Computed values

| Crystal | Space group | Case | Functional | Remark | Result | measured |
|---|---|---|---|---|---|---|
| Ba3La3YSe8 | R-3m, rhombohedral | - | r²SCAN+rVV10 | - | mean Bader charge (Ba) 1.35 e; mean Bader charge (La) 1.74 e; mean Bader charge (Y) 1.94 e; mean Bader charge (Se) -1.40 e | - |
| Rh2AlSi | Cmcm | - | r2SCAN | - | calculated band gap 0.00 eV | - |
| C22H14N2 | P2_1/c, monoclinic | pressure: 1.5 GPa | PET-MAD-S 1.6+D3(BJ) (machine-learned potential) | without LO-TO splitting | top optical phonon 3560 cm-1 | - |
| SrHfS3 | P21/m | - | r²SCAN with spin–orbit coupling | - | valence spin splitting 0.00 meV; valence spin splitting coefficient α 0.00 eV Å; conduction spin splitting 0.00 meV; conduction spin splitting coefficient α 0.00 eV Å | - |
| Rb3TeF | Pm-3m, cubic | - | r²SCAN+D3(BJ)-ATM | - | mean electronic relative permittivity 3.439; long-wavelength refractive index (mean over directions) 1.854; birefringence (extraordinary less ordinary index) 0.000 | - |
| Sn17Ge2 | P1, triclinic | temperature: 300 | Boltzmann equation in the hybrid HSE06 | - | mean width of the phonons, as a share of their frequency, in HSE06 at 300 K 2.3 %; share of the lattice thermal conductivity that is tunnelling between modes in HSE06 at 300 K 15 % | - |
| Ga2Al2As2O9 | Pbam, orthorhombic | As-site Se | r²SCAN with HSE06 band edges | - | zero phonon line (hole capture at charge -1) 2.87 eV; relaxation energy (hole capture at charge -1) 1.52 eV; mean phonon energy (hole capture at charge -1) 41 meV; lower bound on the Huang Rhys factor (hole capture at charge -1) 37.4; classical barrier to nonradiative capture (hole capture at charge -1) 0.30 eV; emission peak if radiative (hole capture at charge -1) 1.35 eV | - |
| pyrite-type RuSe2(100) on a cubic BaZrO3(100) substrate | - | - | r²SCAN+rVV10 | - | work of separation 0.71 J/m²; shortest distance across 2.92 Å; interface dipole -0.25 eV | - |
| NaCaMgSbSe | P3m1, trigonal | - | TASK | - | calculated band gap 2.79 eV | - |
| CsRbVSe3 | C2/m, monoclinic | - | HSE06 | - | calculated least direct gap 2.30 eV | - |
| LiGeF5 | C2/c, monoclinic | - | r2SCAN | - | energy above hull 0.0 meV/atom; cohesive energy 4.23 eV/atom; density 3.39 g/cm³ | - |
| Ca3MgGa | Cmcm | - | r2SCAN | - | colour CIELAB (L*) 80; colour CIELAB (a*) 2; colour CIELAB (b*) 5; colour CIELAB (C*) 6 | - |
| Zr3Ir2PdAl3 | P-62m, hexagonal | - | r2SCAN | metallic, and in good metals electrons carry most of the heat | electronic thermal conductivity by Wiedemann Franz at 300 K (PBEsol) 14 W/(m K); bulk over shear modulus 2.64; longitudinal sound speed 5.29 km/s; transverse sound speed 2.65 km/s; mean sound speed 2.98 km/s; Debye temperature 342 K; minimum lattice thermal conductivity 0.88 W/(m K) | - |
| K3H5P4O14(100) slab | C2/c, monoclinic | outermost layer half a plane of H, subsurface O | r2SCAN | - | filled surface states above valence top 0.41 eV; tensile surface stress averaged over directions 0.5 N/m | - |
| Al6AsSb5(100) slab | C2, monoclinic | 19.3 Å slab | mBEEF | - | surface ionization energy 5.38 eV | - |
| CaZr2TeO8 | Cmmm, orthorhombic | interstitial H, at the allowed chemical potentials that minimize its formation energy | r²SCAN with HSE06 band edges | further charges may be stable | formation energy with Fermi level in mid gap 0.04 eV | - |
| RbHgSbSe3 | P2_1/c, monoclinic | - | HISS | - | calculated band gap 2.13 eV | optical gap 1.7 eV (roughly, at an unstated temperature, by diffuse reflectance) |
| La12RhIr6 | R-3, rhombohedral | - | r2SCAN | - | electrons per atom (filled shells, Ir 5d) 8.0; band centre from the Fermi level (filled shells, Ir 5d) -2.68 eV | - |
| Bi2AuSe2 | P2_1/m, monoclinic | - | r²SCAN+rVV10 | metallic, and in good metals electrons carry most of the heat | bulk over shear modulus 2.83; longitudinal sound speed 2.50 km/s; transverse sound speed 1.23 km/s; mean sound speed 1.38 km/s; Debye temperature 135 K; minimum lattice thermal conductivity 0.30 W/(m K) | - |
| ordered Ba0.5Ca0.5Au5 | Pmmm, orthorhombic | - | r2SCAN | - | plasma frequency 5.14 eV; rms Fermi velocity 8.06 ×10⁵ m/s; resistivity times mean free path 16.2 ×10⁻¹⁶ Ω m²; lowest plasma frequency 4.06 eV; highest plasma frequency 6.77 eV; resistivity times mean free path along best axis 10.3 ×10⁻¹⁶ Ω m² | - |
| amorphous GeO2-doped HfO2 (5 mol% GeO2) | - | - | r²SCAN+rVV10 | a learned potential made the glass | mean Born charge (Ge) 3.77 e; mean Born charge (Hf) 4.99 e; mean Born charge (O) -2.46 e | - |
| Er2O2Se | P-3m1, trigonal | conduction-band electrons | r²SCAN with spin–orbit coupling | - | Seebeck coefficient at 300 K (doping 1e+18 per cm³) -496 μV/K; Seebeck coefficient at 300 K (doping 1e+19 per cm³) -300 μV/K; Seebeck coefficient at 300 K (doping 1e+20 per cm³) -130 μV/K; Seebeck coefficient at 300 K (doping 1e+21 per cm³) -38 μV/K | - |
| TaW3S7Se | P3m1, trigonal | - | rev-vdW-DF2 | - | density of states within about 0.4 eV of the Fermi level 0.200 states/eV per atom | - |
| BeCd3Te4(100) slab | I-42m, tetragonal | 15.7 Å slab | HSEsol | - | surface ionization energy 5.96 eV | - |
| TaTiNb4Si4 | P4/m | +1% biaxial strain in the (001) plane, other dimensions held | SOGGA | - | density of states within about 0.2 eV of the Fermi level 0.569 states/eV per atom; energy relative to the unstrained cell 4.204 meV/atom; mean in-plane stress, positive in tension 4.785 GPa | - |
| Ag3InTiS4 | P-43m, cubic | - | r²SCAN+rVV10 shifted to the HSE06 gap | - | refractive index at long wavelengths 2.59; electronic permittivity 6.69; refractive index at 589 nm 2.88; onset of direct absorption at 1 per μm 2.81 eV; calculated onset above band gap 0.39 eV; onset of direct absorption at 10 per μm 3.00 eV | - |
| Rb2Tb2PuS6 | C2/m | - | r²SCAN+rVV10 | - | mean electron mass 44.00 m_e | - |
| Y4RuCd | F-43m | - | r2SCAN | - | unscreened plasma energy of free electrons 1.10 eV; lowest plasmon 11.61 eV; sunlight absorbed by an opaque piece 42 %; daylight through a 10 nm film 19 %; mean interband ε2 from 800 to 2500 nm 37 | - |
| HfCu3 | Pmmn, orthorhombic | - | r2SCAN | - | states at the Fermi level per eV per atom of its element (Hf 5d) 1.10; states at the Fermi level per eV per atom of its element (Cu 3d) 0.11 | - |
| Cs4Au7Sn2 | R-3m, rhombohedral | - | r2SCAN | - | calculated band gap 0.00 eV | - |
| Al2TeO6(100) slab | P4_2/mnm, tetragonal | outermost layer 3 O, subsurface Al2Te, from the bulk band edges | HSE06 | - | surface ionization energy 9.70 eV | - |
| Na2AgAs | Cmcm, orthorhombic | - | HSE06 | - | calculated smallest direct gap 1.187 eV | - |